First-principles data

* CsAgIBr (Cmcm, orthorhombic): at 0 K, the Pockels tensor largest component of the clamped Pockels tensor 0.00 pm/V, maximum clamped EO figure of merit n³r/ε$_{r}$ (ε$_{r}$ in the field direction) 0.00 pm/V, maximum clamped electro-optic figure of merit n³r 0.0 pm/V
* AuAlS$_{2}$ (R$\bar{3}$m, rhombohedral): vdW-DF-cx formation energy per atom -0.76 eV per atom
* PuS (Fm-3m): PBE volumetric mass density 10.30 g/cm3, E$_{coh}$ 5.01 eV per atom, Fermi-level density of states 1.63 per eV per atom [experiment: density = 10.6 g/cm³ (100% theoretical density)]
* Tl$_{2}$TeI$_{6}$ (P4/mnc, tetragonal): r²SCAN+rVV10 formation energy per atom -0.40 eV per atom
* Ga$_{2}$AlAs$_{3}$ (I$\bar{4}$m2, tetragonal): PBEsol (remark: without LO-TO splitting) top zone-centre optical mode 372 cm^-1
* tetragonal TlInSe2 (I4/mcm): PET-OMAD-S (machine-learned potential) cell volume per atom 27.1 Å^3/atom [experiment: volume = 27.90 Å³/atom (diffraction)]
* MnPtF$_{6}$ (R$\bar{3}$, rhombohedral): r²SCAN volumetric mass density 5.70 g/cm3, decomposition energy (negative if stable) -10 meV per atom, E$_{coh}$ 3.88 eV per atom [experiment: density = 5.64 g/cm³ (LiSbF6 type, powder)]
* InAlN$_{2}$ (Pna2$_{1}$, orthorhombic), uniaxially strained by +2% along [010]: r²SCAN a-axis length 5.674 Å, lattice parameter b 6.780 Å, lattice parameter c 5.338 Å, volumetric mass density 5.494 g/cm3, mean nearest-neighbor separation 1.960 Å, minimum first-shell coordination distance d$_{min}$ of N 1.890 Å
* EuLu$_{2}$O$_{4}$ (Cmcm, orthorhombic): r²SCAN formation energy per atom -3.60 eV per atom
* VWCN (P3m1, trigonal): MACE-MPA-0 (machine-learned potential) lowest ω$_{opt}$(Γ) (< 0 if imaginary) 146.9 cm^-1
* Bi4AsTe4Cl (C2/m), sheet, 1 layer: PBE+D3(BJ) energy of cleavage 0.46 J/m²
* WMo (100) surface (C2/m, monoclinic), thickness t = 8.9 Å: PBEsol surface energy γ 3.34 J/m²
* Ca$_{3}$Gd$_{2}$Nb$_{5}$N$_{10}$ (R$\bar{3}$m, rhombohedral): r²SCAN (remark: the magnetic order is undecided) energy change from FM to the most stable non-FM ordering 0.0 meV per magnetic atom
* 1T-Sc2CCl2 (P-3m1): r²SCAN+rVV10 highest hole effective mass in any crystal direction 44.74 m0, energy separation to the next band at the valence band maximum 0.00 eV, minimum CB to CB+1 separation ΔE$_{min}$ around the CBM 2.95 eV, smallest separation ΔE$_{min}$ to the next band for near-edge hole states 0.00 eV, absolute CBM offset between spin channels 0.00 eV, absolute VBM offset between spin channels 0.00 eV
* ScRhBi (F$\bar{4}$3m, cubic): phonons alone in r²SCAN, at 300 K electron mean free path at room temperature 4.4 nm
* Sn$_{2}$TeSe (Pmn2$_{1}$, orthorhombic): r²SCAN+rVV10 magnetic moment per atom 0.00 Bohr magnetons per atom